Values from experiment

[experimental] AgB6Cl6 (Pa-3, Z = 8, diffraction): volume of the conventional unit cell = 1899 Å³
[experimental] Fe2P2O7 (P-1, Z = 1, diffraction): volume of the conventional unit cell = 122.3 Å³
[experimental] IrSb3 (skutterudite, Im-3, 32 atoms per cell, 300 K, powder XRD Rietveld): volume of the conventional unit cell = 791.4 Å³
[experimental] NaNO2 (Imm2, Z = 2, diffraction): volume of the conventional unit cell = 111.3 Å³